First-principles data

CB electrons in AgB3O5 [Pna21, no. 33] was studied in HSE06 + SOC, where its thermopower at 900 K for a doping level of 1e+18 cm⁻³ equals -634 μV K⁻¹, its thermopower at 900 K for a doping level of 1e+19 cm⁻³ equals -436 μV K⁻¹, its thermopower at 900 K for a doping level of 1e+20 cm⁻³ equals -244 μV K⁻¹ and its thermopower at 900 K for a doping level of 1e+21 cm⁻³ equals -92 μV K⁻¹.
Ca2Pd2Ga3 [C2/m, no. 12] was studied in r²SCAN, where its ε″ (interband, 0.5 eV) equals 63, its ε″ (interband, 0.75 eV) equals 46, its ε″ (interband, 1 eV) equals 29, its ε″ (interband, 1.25 eV) equals 21, its ε″ (interband, 1.5 eV) equals 19 and its ε″ (interband, 2 eV) equals 16.
Within r2SCAN shifted to the HSE06 gap, Na4AgAuAs2 [C2/m, no. 12] is found to have a direct-transition absorption onset at α = 10 × 10⁴ cm⁻¹ of 1.46 eV and an ideal solar cell efficiency for a 0.5 μm thick absorber with direct absorption only of 27.0 %.
Within r2SCAN+rVV10, RbGdHgS3 [Cmcm, no. 63] is found to have a V_zz(Rb) of 2.06 ×10²¹ V/m², an unsigned quadrupole coupling constant (QCC) of Rb of 6.65 MHz, a position of the highest-frequency peak in the rubidium NQR spectrum of 3.33 MHz, a V_zz(Gd) of 7.55 ×10²¹ V/m² and an asymmetry parameter of the electric field gradient at Gd of 0.44.
Within r²SCAN, Ca2RuZn6 [P-3m1, no. 164] is found to have an interband ε_2 averaged over 800–2500 nm of 48.
Within r²SCAN, Gd5YN6 [C2/m, no. 12] is found to have a 5d-projected electron count per Gd site in the occupied bands of 1.4, a DOS-weighted average of E − E_F over occupied Gd 5d states of -2.26 eV, a 4f-projected electron count per Gd site in the occupied bands of 7.0, a DOS-weighted average of E − E_F over occupied Gd 4f states of -3.74 eV, a 4d-projected electron count per Y site in the occupied bands of 1.4 and a DOS-weighted average of E − E_F over occupied Y 4d states of -2.20 eV.
Ni(HSeO3)2·4H2O [C2/c, no. 15] was studied in r2SCAN+U+rVV10 (remark: elastically unstable), where its mass density equals 2.76 g/cc.
SrCu2Al [R-3m, no. 166] was studied in GGA-PBEsol, where its wavenumber of the lowest-lying optical phonon at the Brillouin zone centre (negative if imaginary) equals 75.97 cm⁻¹.
SrMoSbO6 [P-31c] was studied in r2SCAN+U, where its asymptotic Curie temperature equals -47 K.
ceria (CeO2) was studied in optB86b-vdW, where its incompressibility equals 183 GPa. Measurements on it find a bulk modulus of 204 GPa (fluorite, 300 K).
Within r²SCAN, Sc4GaSiC2 [P-6m2, no. 187] is found to have a shear elastic modulus of 68.0 GPa, an elastic modulus of 167 GPa, a Poisson ratio (ν) of 0.23, a mass density of 3.72 g/cc, an incompressibility K of 101 GPa and a universal anisotropy index (5G_V/G_R + K_V/K_R − 6) of 0.15.
Within r²SCAN, BiBO3 [Pna21, no. 33] is found to have a band gap pressure coefficient of 14.4 meV/GPa, a theoretical band gap volume deformation potential of -0.52 eV, a theoretical volume deformation potential of the minimum direct band gap of -0.40 eV and an incompressibility K of 35.9 GPa.
Within GGA-PBEsol, Rb2MgMnF6 [P4/mmm, no. 123] (+1.5% biaxial strain in the (001) plane, other dimensions held) (remark: not the ground state) is found to have a net magnetization of 0.5 μB/atom.
Within r²SCAN, Ti3S [Cmcm, no. 63] is found to have an average DOS within approximately ±0.2 eV of the Fermi level of 0.679 states/eV per atom.
Within HSE, PtSiS [Pca21, no. 29] is found to have a theoretical direct band gap of 2.321 eV.
The (100) surface of Pb5ZrTi4O15 [P4] was studied in r2SCAN+rVV10, where its E_surf equals 1.1 J/m^2.
Within r2SCAN+rVV10, Rb3Tl2Br5 [C2/m, no. 12] is found to have a V_zz(Tl) of 0.93 ×10²¹ V/m² and an asymmetry parameter of the electric field gradient at Tl of 0.49.
Within r²SCAN, MgCd3SeTe3 [R3m] is found to have a wavenumber of the lowest-lying optical phonon at the Brillouin zone centre (negative if imaginary) of 24.77 cm⁻¹.
ScPd6Zn [P4/mmm, no. 123] was studied in r²SCAN, where its ε″ (interband, 0.5 eV) equals 45, its ε″ (interband, 0.75 eV) equals 40, its ε″ (interband, 1 eV) equals 33, its ε″ (interband, 1.25 eV) equals 24, its ε″ (interband, 1.5 eV) equals 19 and its ε″ (interband, 2 eV) equals 24.
Within r2SCAN+rVV10 shifted to the HSE06 gap, C18H14BrNO [P21, no. 4] is found to have a theoretical onset–gap separation (E_onset − E_gap) of 0.02 eV, a direct-transition absorption onset at α = 10 × 10⁴ cm⁻¹ of 2.49 eV, a direct optical absorption coefficient α at λ = 589 nm of 0.00 per μm and an ideal solar cell efficiency for a 0.5 μm thick absorber with direct absorption only of 12.7 %.
ScZrZn [P4/nmm, no. 129] (on the lattice of ScZrAl) was studied in GGA-PBEsol, where its e-ph resistivity at room temperature (I ∥ ab) equals 50.72 micro-ohm cm, its c-axis electron-phonon resistivity at room temperature equals 106.5 micro-ohm cm, its electron-phonon interaction constant lambda equals 0.598 and its mean free path l_e of conduction electrons at room temperature equals 2.195 nm.
In5O5(OH)Cl4 [P21/m, no. 11] was studied in G0W0@r2SCAN (with r2SCAN's spin-orbit coupling added), where its theoretical lowest direct G₀W₀ quasiparticle gap including SOC equals 2.84 eV and its theoretical difference between the direct and fundamental band gaps (G0W0+SOC) equals 0.21 eV.
MnPaSbO6 [P-31c, no. 163] was studied in HSE, where its maximum absolute site-projected moment within Mn spheres equals 4.38 Bohr magnetons.
Within r2SCAN+rVV10 with HSE06 band edges, cubic BaZrO3(100) on a rock-salt MgO(100) substrate is found to have a VBO (BaZrO3 − MgO) of -0.262 eV and a CBO (BaZrO3 − MgO) of -2.28 eV.
Within r²SCAN, LaCu2Al4Si [P4/nmm, no. 129] is found to have a wavelength of the dip in reflectivity of 600 nm and a reflectance at the local minimum of the reflection spectrum of 50 %.
Within r2SCAN+rVV10, Na4PbBi3 [Pmma, no. 51] is found to have a ΔH_f of -0.3 eV/atom.
A vacant oxygen site in H-type La2Si2O7 (site 2i at 0.06 0.98 0.15) was studied in DD-RSH-CAM (remark: further charges may be stable), where its E_ZPL (electron capture, initial charge +2) equals 4.66 eV, its reorganisation energy λ for electron capture by a centre of charge +2 equals 2.42 eV, its mean energy of the phonons coupled to electron capture by a center of charge +2 equals 51 meV, its lower bound to the Huang-Rhys S factor for electron capture at a centre in charge state +2 equals 47.6, its classical electron capture barrier for charge state +2 equals 0.52 eV and its emission peak energy for radiative electron capture in charge state +2 equals 2.24 eV.
Within r2SCAN+U, Ba8Mn8O21 [Pm, no. 6] is found to have a maximum local spin magnetic moment μ_spin within a sphere of 3.19 Bohr magnetons, a mean spin-splitting energy over the uppermost 1 eV of the occupied bands of 0.006 eV and a splitting between spin-up and spin-down bands averaged over the bottom 1 eV of empty states of 0.013 eV.
Within r2SCAN+rVV10, amorphous Sn48In30Ga22 oxide (remark: a learned potential made the glass) is found to have a minimum thermal conductivity κ_min at room temperature from the Cahill model of 0.93 W/m-K, a high-T Cahill-Watson-Pohl minimum thermal conductivity of 1.0 W/m-K, a P-wave velocity V_P of 5.05 km/s and a transverse sound velocity of 2.57 km/s.
Pb3GeSe4 [R3m] was studied in r2SCAN + SOC, where its band gap E_g including spin-orbit coupling (r2SCAN) equals 0.28 eV.
Sr2In5Sn [I4mm] was studied in r²SCAN, where its bare Drude plasma energy equals 4.03 eV, its unscreened plasma energy (minimum over polarisation directions) equals 3.83 eV, its energy of the lowest plasmon mode equals 11.20 eV, its quasi-static Q_LSPR (−ε_1/ε_2) at 633 nm equals 0.43, its absorptance averaged over the solar spectrum in the opaque limit equals 37 % and its light transmittance τ_v of a 10 nm layer equals 23 %.
Within GGA-PBEsol, InBi [P4/nmm, no. 129] (+2.4% biaxial strain in the (110) plane, other dimensions held) (remark: doubtful: it relaxed to a cell whose proportions differ from the given one's by over 8%) is found to have an average DOS within approximately ±0.2 eV of the Fermi level of 0.281 states/eV per atom, a Fermi-surface average of v_F of 6.333 10⁵ m/s, a strain energy of 9.002 meV/atom and an average in-plane stress (tensile positive) of 1.888 GPa.